Calculated properties

| Compound | Symmetry | Case | Method | Result | experimental value |
|---|---|---|---|---|---|
| TaW3S7Se | Cm, no. 8 | - | r²SCAN+D3(BJ) | lattice parameter a 25.35 angstrom; b 3.226 angstrom; unit-cell edge length c 5.591 angstrom | - |
| In2Ga2Se3Te | R3m, no. 160 | - | r²SCAN+D3(BJ) | lattice parameter a 3.969 angstrom; unit-cell edge length c 50.02 angstrom; ρ 5.355 g cm⁻³; nearest-neighbor distance averaged over all atoms 2.568 angstrom | - |
| SrAg2S2 | I4_1/amd, no. 141 | -1% uniaxial strain along [110] | HSE06 | lattice parameter a 6.141 angstrom; unit-cell edge length c 12.83 angstrom; ρ 5.045 g cm⁻³; nearest-neighbor distance averaged over all atoms 2.507 angstrom; minimum distance from S to its nearest neighbors 2.388 angstrom; longest S–X distance (X = first-shell neighbor) 2.388 angstrom | - |
| A15 tungsten | - | Pd at a substitutional site (PdW) (12-fold site), 1 in 32 | r2SCAN | lattice parameter a 5.047 angstrom; mean distance between the dopant and its 12 nearest neighbours 2.826 angstrom; relative change in mean atomic volume -0.432 % | - |
| LiVF6 | C2/m, no. 12 | +1.2% uniaxial strain along [001] | r2SCAN | lattice parameter a 9.015 angstrom; b 5.332 angstrom; unit-cell edge length c 5.222 angstrom; ρ 2.790 g cm⁻³; nearest-neighbor distance averaged over all atoms 1.808 angstrom; minimum distance from V to its nearest neighbors 1.779 angstrom | - |
| Sr2IrInO6 | C2/m | +1.5% biaxial strain in the (001) plane | r2SCAN | lattice parameter a 9.995 angstrom; b 5.753 angstrom; unit-cell edge length c 5.759 angstrom; ρ 7.169 g cm⁻³; nearest-neighbor distance averaged over all atoms 2.099 angstrom; minimum distance from In to its nearest neighbors 2.146 angstrom | - |
| TiSn3SSe7 | P3m1, no. 156 | -1.5% biaxial strain in the (0001) plane | HSE06+D3 | lattice parameter a 3.674 angstrom; unit-cell edge length c 25.36 angstrom; ρ 5.538 g cm⁻³; nearest-neighbor distance averaged over all atoms 2.624 angstrom; minimum distance from Se to its nearest neighbors 2.572 angstrom; longest Se–X distance (X = first-shell neighbor) 2.663 angstrom | - |
| CuO | Cmce | - | r²SCAN+rVV10 | lattice parameter a 3.904 angstrom; b 5.212 angstrom; unit-cell edge length c 7.836 angstrom; ρ 6.628 g cm⁻³; nearest-neighbor distance averaged over all atoms 1.962 angstrom; minimum distance from O to its nearest neighbors 1.962 angstrom | CuO (tenorite, C2/c): density 6.4 g/cm³ |
| BaMn2Sb2 | I4/mmm, no. 139 | - | BEEF-vdW | lattice parameter a 4.437 angstrom; unit-cell edge length c 14.396 angstrom | a = 4.397, c = 14.33 Å (tetragonal ThCr2Si2-type, single crystal, 300 K, single-crystal XRD) |
| TiIrO4 | Pmn2_1, no. 31 | - | r2SCAN | lattice parameter a 3.066 angstrom; b 9.126 angstrom; unit-cell edge length c 4.531 angstrom; ρ 7.967 g cm⁻³; nearest-neighbor distance averaged over all atoms 1.961 angstrom; minimum interatomic distance 1.949 angstrom | - |
| MgZnS2 | Pmn21 | - | HSE06 | lattice parameter a 3.924 angstrom; b 6.829 angstrom; unit-cell edge length c 6.362 angstrom; ρ 2.996 g cm⁻³; nearest-neighbor distance averaged over all atoms 2.374 angstrom; minimum interatomic distance 2.351 angstrom | - |
| AgCu3Al2 | P3m1, no. 156 | - | r2SCAN | lattice parameter a 2.750 angstrom; unit-cell edge length c 12.59 angstrom | - |